Computed values

compound	space group	system	method	remark	atomic volume [Å^3/atom]	expt.
Mn3As	Cmcm	-	PBEsol	not the ground state	12.2	-
BaSeO4	P2_1/c	-	r²SCAN	-	16.6	BaSeO4 (Pnma): volume 15.65 Å³/atom (diffraction)
InGa2N2As	P3m1	at 5 GPa	PBEsol	-	15.5	-
In2Se5	C2	-	r2SCAN+rVV10	-	28.3	-
Cu2InBSe4	I-4	-	HSEsol	-	20.1	-
HfNb2O7	Pa-3	at 2 GPa	r²SCAN	-	18.5	-
Ba3HfTa4O15	Pc	-	r²SCAN	-	14.1	-
BaMoAsO6	P312	-	PBEsol	doubtful	14.4	-
NbVFe	Imma	+1.2% biaxial strain in the (010) plane	HSE06	-	13.8	-
Ba2LaTaO6	C2/m	-1% uniaxial strain along [100]	r²SCAN	-	16.1	-
BeZn4S3Te2	R3m	+2% biaxial strain in the (10-10) plane	r²SCAN	-	22.6	-
Ga2Al3As5	I-4m2	-	LDA	-	22.3	-
SrBeF4	I4_1/a	-	r²SCAN	-	12.3	-
KNaMg2Cl6	C2/c	-	r2SCAN+rVV10	-	27.8	-
Mg2Cd3S4Se	R3m	-0.75% biaxial strain in the (10-10) plane	r²SCAN	-	24.8	-
Ag2Se	Pnma	-	r2SCAN+rVV10	-	19.9	Ag2Se (P212121): volume 19.86 Å³/atom (290 K, diffraction)